{"formula": "ZrTaC2", "sg": "P4/mmm, no. 123", "xc": "PET-OMAD-S (machine-learned potential)", "S(298.15 K) [J/(mol K)]": 74.16}
{"formula": "potassium fluoroboratoberyllate (KBe2(BO3)F2)", "sg": "R32, no. 155", "xc": "r2SCAN+rVV10, quasi-harmonic to first order, at constant pressure, with the electrons' part, if any", "constant-pressure heat capacity Cp at 300 K computed with the r2SCAN functional [J/(mol K)]": 143.1}
{"formula": "rock-salt TaC", "sg": "Fm-3m", "case": "at 6 GPa", "xc": "PBEsol", "orientation-averaged linear thermal expansion coefficient αL(300 K) [ppm/°C]": 4.776, "Grüneisen parameter at 300 K": 1.896, "CP(T = 300 K) [J/(mol K)]": 36.74, "S(298.15 K) [J/(mol K)]": 40.26, "experiment": "TaC (B1 (NaCl), Fm-3m) at ambient pressure: linear thermal expansion coefficient 6.3 10⁻⁶/K (MC_x); TaC (B1, Fm-3m) at ambient pressure: heat capacity 36.8 J/(mol K) (298 K); TaC (Fm-3m) at ambient pressure: standard entropy 10.11 cal/(mol K) (298 K)"}
{"formula": "LiAlGe", "sg": "F-43m, no. 216", "xc": "a learned potential, harmonic, on a structure that the potential relaxed and DFT didn't", "MLIP ratio of the top to the bottom of the first phonon gap (1 if gapless)": 1.2, "zero-point vibrational energy (ZPVE) from a machine-learning interatomic potential [meV/atom]": 47.1, "vibrational entropy at 298 K by a learned potential [J/(mol K)]": 72.0}
{"formula": "ordered In0.75Ga0.25P", "sg": "P-43m, no. 215", "xc": "PBEsol", "orientation-averaged linear thermal expansion coefficient αL(300 K) [ppm/°C]": 4.751, "Grüneisen parameter at 300 K": 0.646, "CP(T = 300 K) [J/(mol K)]": 45.02, "S(298.15 K) [J/(mol K)]": 61.70}
{"formula": "lanthanum metal (La)", "sg": "Fm-3m, no. 225", "xc": "a learned potential, quasi-harmonic to first order, at constant pressure, on a structure that the potential relaxed and DFT didn't", "molar heat capacity Cp at 300 K using a machine-learning force field [J/(mol K)]": 24.8, "experiment": "La (P63/mmc): heat capacity 27.3 J/(mol K) (298 K)"}
{"formula": "D022 TiAl3", "sg": "I4/mmm", "case": "at 1.5 GPa", "xc": "PET-OMAD-S (machine-learned potential)", "S(298.15 K) [J/(mol K)]": 89.08, "experiment": "TiAl3 (I4/mmm) at ambient pressure: standard entropy 94.56 J/(mol K) (298 K)"}
{"formula": "palladous chloride (PdCl2)", "sg": "Imma, no. 74", "xc": "r2SCAN+rVV10, harmonic", "band-edge frequency ratio f_upper/f_lower of the first phononic bandgap calculated with r2SCAN (1 if no gap exists)": 1.2, "zero-point energy (r2SCAN) [meV/atom]": 35.8, "harmonic vibrational entropy at 298 K from r2SCAN [J/(mol K)]": 99.9, "harmonic heat capacity CV at 298 K (r2SCAN) [J/(mol K)]": 68.4, "experiment": "PdCl2 (phase not stated): standard entropy 105 J/(mol K) (298 K), heat capacity 75.3 J/(mol K) (298.15 K)"}
{"formula": "La3Ag3As4", "sg": "R-3m, no. 166", "xc": "PET-MAD, harmonic, at constant volume, on a structure that the potential relaxed and DFT didn't", "constant-volume heat capacity CV at 298 K (MLIP, harmonic approximation) [J/(mol K)]": 243}
{"formula": "half-Heusler MgCuSb", "case": "element: Sb", "xc": "PBEsol, harmonic", "edge ratio ν_high/ν_low of the lowest-frequency vibrational band gap calculated with PBEsol (1 if no gap opens)": 1.27, "PBEsol zero-point energy [meV/atom]": 29.4, "phonon entropy at 298 K calculated with the PBEsol functional [J/(mol K)]": 104.1, "harmonic Cv(298 K) from PBEsol [J/(mol K)]": 70.8, "average Sb vibrational frequency (PBEsol) [cm^-1]": 118, "Sb RMS thermal displacement per Cartesian direction at 298 K from PBEsol [Å]": 0.086}
{"formula": "L12 LaPd3", "sg": "Pm-3m", "xc": "PBEsol", "frequency of the lowest Γ-point optical mode (negative values denote imaginary frequencies) [cm^-1]": 103.0, "orientation-averaged linear thermal expansion coefficient αL(300 K) [ppm/°C]": 13.15, "Grüneisen parameter at 300 K": 2.275, "CP(T = 300 K) [J/(mol K)]": 100.56, "S(298.15 K) [J/(mol K)]": 164.60}
{"formula": "Y3RhAl5", "sg": "P-62m, no. 189", "xc": "PET-MAD, by thermodynamic integration", "Tm (universal MLIP) [K]": 1503, "heat of fusion by a universal potential [kJ/mol]": 207.9, "ΔV/V on melting (uMLIP) [%]": 5.2}
{"formula": "RbLuS2", "sg": "R-3m", "xc": "PET-OMAD-S (machine-learned potential)", "S(298.15 K) [J/(mol K)]": 153.32}
{"formula": "K2Cu2ThS4", "sg": "C2/m, no. 12", "case": "element: K", "xc": "PET-MAD, harmonic, at constant volume, on a structure that the potential relaxed and DFT didn't", "constant-volume heat capacity CV at 298 K (MLIP, harmonic approximation) [J/(mol K)]": 212.4}
{"formula": "Tl2PdSnSe4", "sg": "I4/mcm, no. 140", "case": "element: Tl", "xc": "PBEsol, harmonic", "edge ratio ν_high/ν_low of the lowest-frequency vibrational band gap calculated with PBEsol (1 if no gap opens)": 1.08, "PBEsol zero-point energy [meV/atom]": 20.1, "phonon entropy at 298 K calculated with the PBEsol functional [J/(mol K)]": 387.2, "average Tl vibrational frequency (PBEsol) [cm^-1]": 39, "mean force constant of Tl (PBEsol) [N/m]": 22, "Tl RMS thermal displacement per Cartesian direction at 0 K from PBEsol [Å]": 0.0507}
{"formula": "K4Li4TeS3", "sg": "I4mm", "xc": "PET-OMAD-S (machine-learned potential)", "orientation-averaged linear thermal expansion coefficient αL(300 K) [ppm/°C]": 29.00, "Grüneisen parameter at 300 K": 1.315, "CP(T = 300 K) [J/(mol K)]": 284.6, "S(298.15 K) [J/(mol K)]": 389.0}
{"formula": "Gd2CuCoO6", "sg": "R-3, no. 148", "xc": "PBEsol, harmonic", "edge ratio ν_high/ν_low of the lowest-frequency vibrational band gap calculated with PBEsol (1 if no gap opens)": 1.11, "PBEsol zero-point energy [meV/atom]": 56.7, "phonon entropy at 298 K calculated with the PBEsol functional [J/(mol K)]": 237}
{"formula": "YAg2Al", "sg": "Fm-3m", "xc": "PBEsol", "frequency of the lowest Γ-point optical mode (negative values denote imaginary frequencies) [cm^-1]": 91.71, "orientation-averaged linear thermal expansion coefficient αL(300 K) [ppm/°C]": 16.45, "Grüneisen parameter at 300 K": 2.227, "CP(T = 300 K) [J/(mol K)]": 100.24, "S(298.15 K) [J/(mol K)]": 167.08}
{"formula": "Al6PN5", "sg": "P31m, no. 157", "xc": "PET-OMAD-S (machine-learned potential)", "orientation-averaged linear thermal expansion coefficient αL(300 K) [ppm/°C]": 4.084, "Grüneisen parameter at 300 K": 0.870, "CP(T = 300 K) [J/(mol K)]": 200.3, "S(298.15 K) [J/(mol K)]": 151.4}
{"formula": "fluorite calcium difluoride (CaF2)", "xc": "PBEsol", "frequency of the lowest Γ-point optical mode (negative values denote imaginary frequencies) [cm^-1]": 254.1, "orientation-averaged linear thermal expansion coefficient αL(300 K) [ppm/°C]": 18.50, "Grüneisen parameter at 300 K": 1.786, "CP(T = 300 K) [J/(mol K)]": 67.59, "S(298.15 K) [J/(mol K)]": 69.18, "experiment": "linear thermal expansion coefficient 18.9 10⁻⁶/K (300 K), Grüneisen parameter 1.839 (fluorite, 295.5 K, pulse ultrasonic), heat capacity 68.7 J/(mol K) (fluorite, 298 K), standard entropy 68.5 J/(mol K) (298 K)"}
{"formula": "PrOs2B2", "sg": "Fddd, no. 70", "xc": "PBEsol, quasi-harmonic to first order, at constant pressure", "heat capacity at constant pressure at 300 K by PBEsol [J/(mol K)]": 103.0}
{"formula": "Tl3InCl6", "sg": "R-3, no. 148", "xc": "PBEsol, harmonic", "edge ratio ν_high/ν_low of the lowest-frequency vibrational band gap calculated with PBEsol (1 if no gap opens)": 1.12, "PBEsol zero-point energy [meV/atom]": 19.4, "phonon entropy at 298 K calculated with the PBEsol functional [J/(mol K)]": 498}
{"formula": "YbAuCd", "sg": "P-62m", "xc": "PET-OMat, quasi-harmonic to first order, at constant pressure (on a structure that the potential relaxed and DFT didn't)", "molar heat capacity Cp at 300 K using a machine-learning force field [J/(mol K)]": 75.0}
{"formula": "In2AlP3", "sg": "P3m1, no. 156", "xc": "PBEsol", "frequency of the lowest Γ-point optical mode (negative values denote imaginary frequencies) [cm^-1]": 47.72, "orientation-averaged linear thermal expansion coefficient αL(300 K) [ppm/°C]": 3.695, "Grüneisen parameter at 300 K": 0.519, "CP(T = 300 K) [J/(mol K)]": 132.42, "S(298.15 K) [J/(mol K)]": 172.38}
{"formula": "RhAl3", "sg": "Pm-3m, no. 221", "xc": "PBEsol", "frequency of the lowest Γ-point optical mode (negative values denote imaginary frequencies) [cm^-1]": 140.1, "orientation-averaged linear thermal expansion coefficient αL(300 K) [ppm/°C]": 14.58, "Grüneisen parameter at 300 K": 2.447, "CP(T = 300 K) [J/(mol K)]": 92.92, "S(298.15 K) [J/(mol K)]": 108.00}
{"formula": "LiBaSb", "sg": "P63/mmc", "case": "element: Sb", "xc": "a learned potential, harmonic, on a structure that the potential relaxed and DFT didn't", "MLIP ratio of the top to the bottom of the first phonon gap (1 if gapless)": 1.65, "zero-point vibrational energy (ZPVE) from a machine-learning interatomic potential [meV/atom]": 28.7, "vibrational entropy at 298 K by a learned potential [J/(mol K)]": 117.6, "Sb-projected average phonon frequency ⟨ω⟩ (ML potential) [cm^-1]": 90, "rms displacement of Sb along one axis at 298 K from a machine-learned potential [Å]": 0.105}
{"formula": "B2 caesium chloride (CsCl)", "case": "under an applied pressure of 1.5 GPa", "xc": "PBEsol", "mean electronic dielectric constant ε∞": 3.115, "orientation-averaged linear thermal expansion coefficient αL(300 K) [ppm/°C]": 32.54, "Grüneisen parameter at 300 K": 2.001, "CP(T = 300 K) [J/(mol K)]": 51.80, "S(298.15 K) [J/(mol K)]": 94.90, "static refractive index n(0) averaged over directions": 1.765, "experiment": "CsCl (Pm-3m) at ambient pressure: electronic permittivity 2.6, linear thermal expansion coefficient 55.5 10⁻⁶/K (298 to 573 K, thermomechanical analyser), Grüneisen parameter 1.97 (expansion), heat capacity 52.6 J/(mol K) (298 K), standard entropy 101 J/(mol K) (298.15 K, evaluated compilation), refractive index 1.6418 (at 589 nm)"}
{"formula": "ordered Cd0.5Zn0.5Te", "sg": "R3m, no. 160", "xc": "PET-OMAD-S (machine-learned potential)", "frequency of the lowest Γ-point optical mode (negative values denote imaginary frequencies) [cm^-1]": 36.34, "orientation-averaged linear thermal expansion coefficient αL(300 K) [ppm/°C]": 6.921, "Grüneisen parameter at 300 K": 0.676, "CP(T = 300 K) [J/(mol K)]": 48.62, "S(298.15 K) [J/(mol K)]": 87.52}
{"formula": "3R-copper aluminum dioxide (CuAlO2)", "case": "under an applied pressure of 2 GPa", "xc": "PBEsol", "frequency of the lowest Γ-point optical mode (negative values denote imaginary frequencies) [cm^-1]": 153.6, "orientation-averaged linear thermal expansion coefficient αL(300 K) [ppm/°C]": 6.231, "CTE perpendicular to c at 300 K [ppm/°C]": 8.705, "linear expansion coefficient α∥c at 300 K [ppm/°C]": 1.283, "Grüneisen parameter at 300 K": 1.144, "CP(T = 300 K) [J/(mol K)]": 70.72, "experiment": "CuAlO2 (delafossite, R-3m) at ambient pressure: linear thermal expansion coefficient 4.1 10⁻⁶/K (along c, 298 to 1273 K), linear thermal expansion coefficient 11.2 10⁻⁶/K (along a, 298 to 1273 K)"}
{"formula": "Ti3Ni20B6", "sg": "Fm-3m", "xc": "PET-OMat, by thermodynamic integration", "Tm (universal MLIP) [K]": 1482, "heat of fusion by a universal potential [kJ/mol]": 626, "ΔV/V on melting (uMLIP) [%]": 4.9}
{"formula": "Ba3Ho2O6", "sg": "R-3c, no. 167", "xc": "a learned potential, harmonic, at constant volume, on a structure that the potential relaxed and DFT didn't", "constant-volume heat capacity CV at 298 K (MLIP, harmonic approximation) [J/(mol K)]": 241}
{"formula": "KSr3PaO6", "sg": "R-3c, no. 167", "case": "element: Sr", "xc": "r2SCAN, harmonic", "band-edge frequency ratio f_upper/f_lower of the first phononic bandgap calculated with r2SCAN (1 if no gap exists)": 1.11, "zero-point energy (r2SCAN) [meV/atom]": 45.4, "harmonic vibrational entropy at 298 K from r2SCAN [J/(mol K)]": 301, "strontium phonon band centre ωav (r2SCAN) [cm^-1]": 127, "⟨F⟩_Sr (r²SCAN) [N/m]": 99, "RMS displacement of Sr along one axis at 0 K (r2SCAN) [Å]": 0.042}